Within DFT-r2SCAN, Nb2WZn (P4/mmm) is found to have a G-modulus of 84.6 GPa, an elastic modulus of 221 GPa, a Poisson's ratio of 0.31, a theoretical density of 11 g cm⁻³, a bulk modulus of 190 GPa and a universal anisotropy index A^U of 0.09.
Within DFT-r2SCAN, PtSb2 (Fm-3m) is found to have a wavenumber of the lowest-lying optical phonon at the Brillouin zone centre (negative if imaginary) of 105.1 1/cm.
tetragonal LaMnNiSi$_{2}$ (I-4m2, #119) was studied in DFT-r2SCAN, where its volume magnetization μ$_{0M}$ equals 0.54 T and its Fermi-level spin polarization equals 10 %.
Within r2SCAN+rVV10, orthorhombic AgO$_{7}$SbSe$_{2}$ (Cmcm, #63) is found to have a 4d orbital population per Ag atom (occupied states) of 9.9, an occupied Ag 4d band center relative to the valence band maximum of -1.42 eV, a 5s orbital population per Sb atom (occupied states) of 0.7, an occupied Sb 5s band center relative to the valence band maximum of -10.15 eV, a 5p orbital population per Sb atom (occupied states) of 1.0 and an occupied Sb 5p band center relative to the valence band maximum of -6.58 eV.
hexagonal Cu$_{3}$Ni$_{3}$Pt (P6$_{3}$/m, #176) was studied in DFT-r2SCAN, where its (ρλ)_max (worst transport axis) equals 11.6 ×10⁻¹⁶ Ω m² and its spin polarization P of the electric current equals 64 %.
Within r2SCANh, Nowotny–Juza LiPZn is found to have a calculated minimum direct band gap of 2.71 eV, a theoretical density of 3.69 g cm⁻³ and an energy above the lowest-energy combination of other phases of -133 meV atom⁻¹.
Within DFT-r2SCAN, crystalline Mg on an a-HfO$_{2}$ substrate (remark: a learned potential made the glass; this method failed its lab check) is found to have an effective metal work function of 3.329 eV.
trigonal Co$_{2}$La$_{6}$Pd (P-31m, #162) was studied in r2SCAN+rVV10, where its interband contribution to ε$_{2}$ at 3 eV equals 13 and its interband contribution to ε$_{2}$ at 5 eV equals 4.0.
K2ZnV2O7 (P-421m) was studied in DFT-HSE06, where its calculated bandgap energy equals 4.86 eV.
tetragonal Ga$_{3}$GeSr (I4mm, #107) was studied in DFT-r2SCAN, where its optical absorption per unit volume of a small spherical particle in water between 400 and 700 nm equals 11 μm²/μm³ and its optical absorption per unit volume of a small spherical particle in water between 700 and 1350 nm equals 3.6 μm²/μm³.
Within r2SCAN+rVV10, monoclinic Zn(HSeO$_{3}$)$_{2}$·4H$_{2}$O (C2/c, #15) is found to have an effective mass of holes at 12° to the c-axis of 3.2 mₑ, an effective hole mass along a direction tilted 12° from the normal to the b–c plane of 9.6 mₑ and a hole effective mass along [010] of 37 mₑ.
orthorhombic Cl$_{6}$IrLi$_{2}$ (Pnnm, #58) was studied in DFT-r2SCAN, where its calculated minimum direct band gap equals 0.25 eV.
LuVCo4 (F-43m) was studied in PBEsol+SOC (remark: doubtful), where its average DOS within approximately ±0.4 eV of the Fermi level equals 1.517 states/eV per atom, its max. atomic spin moment m$_{s}$ equals 1.101 μ_B and its largest orbital moment magnitude on any atom equals 0.053 μ_B.
The (001) surface plane of orthorhombic CrN$_{2}$Zn (Pna2$_{1}$, #33) (ZnCr termination above N and, on the other side, N termination above N and ZnCr) was studied in DFT-r2SCAN, where its avg. surface energy γ$_{s}$ equals 1.29 J/m² and its mean direction-averaged surface stress (tensile positive) equals -0.3 N/m.
monoclinic AuMg$_{11}$Y (C2/m, #12) was studied in DFT-r2SCAN, where its elastic tensor component C$_{44}$ equals 43.5 GPa, its elastic tensor component C$_{55}$ equals 33.4 GPa, its elastic tensor component C$_{66}$ equals 28.8 GPa, its elastic tensor component C$_{15}$ equals 0.5 GPa, its elastic tensor component C$_{25}$ equals -5.1 GPa and its elastic tensor component C$_{35}$ equals -0.4 GPa.
CmPt2 (Fd-3m) was studied in DFT (LDA), where its calculated bandgap energy equals 0.00 eV.
monoclinic Hf$_{3}$Mn$_{2}$S$_{8}$ (C2/m, #12) was studied in r2SCAN shifted to the HSE06 gap, where its long-wavelength refractive index equals 2.76, its electronic part of the relative permittivity (ε$_{el}$) equals 7.63, its real part of the complex refractive index at 589 nm equals 3.21, its birefringence in the long-wavelength limit equals 0.088, its birefringence Δn at 589 nm equals 0.277 and its photon energy at which the direct absorption coefficient reaches 1 μm⁻¹ equals 2.10 eV.
Experiment gives As (R-3m) a volume of 21.33 Å³/atom (78 K, diffraction). Within DFT-PBEsol, monoclinic As (C2/m, #12) is found to have a cell volume per atom of 19.5 Å^3/atom.
rhombohedral HfNi$_{2}$O$_{6}$Sn (R3, #146) was studied in r2SCAN+U, where its phonon free energy at 50 K equals 66 meV atom⁻¹, its phonon free energy at 100 K equals 64 meV atom⁻¹, its phonon free energy at 200 K equals 56 meV atom⁻¹, its phonon free energy at 298 K equals 41 meV atom⁻¹, its phonon free energy at 600 K equals -43 meV atom⁻¹ and its phonon free energy at 1000 K equals -211 meV atom⁻¹.
Experimentally, Al3Ni (Pnma) has a resistivity of 28.8 μΩ cm (298 K, printed as conductivity). D011 Al$_{3}$Ni was studied in DFT-r2SCAN, where its a-axis resistivity at 300 K equals 15 uOhm cm, its electrical resistivity along the b axis at 300 K equals 12 uOhm cm and its ρ$_{c}$(300 K) equals 15 uOhm cm.
orthorhombic MgPb$_{2}$SSe$_{2}$ (Imm2, #44) (ε_[100] = +0.75%, uniaxial) was studied in DFT-PBEsol, where its wavenumber of the lowest-lying optical phonon at the Brillouin zone centre (negative if imaginary) equals 41.45 1/cm.
orthorhombic BrClOOs (Imm2, #44) was studied in DFT-HSE06, where its max. abs. magnetic moment per Os atom (within atomic spheres) equals 0.60 μ_B.
Within r2SCAN shifted to the HSE06 gap, rhombohedral CeLi$_{3}$Se$_{3}$ (R-3, #148) is found to have an ordinary refractive index at 589 nm of 2.04 and a refractive index along the c axis at 589 nm of 2.06.
Sc2RhPd (P4/mmm) was studied in DFT-r2SCAN, where its 3d orbital population per Sc atom (occupied states) equals 1.8, its centre of gravity of the occupied Sc 3d states with respect to the Fermi energy equals -2.69 eV, its 4d orbital population per Rh atom (occupied states) equals 8.4, its centre of gravity of the occupied Rh 4d states with respect to the Fermi energy equals -3.04 eV, its 4d orbital population per Pd atom (occupied states) equals 9.3 and its centre of gravity of the occupied Pd 4d states with respect to the Fermi energy equals -3.75 eV.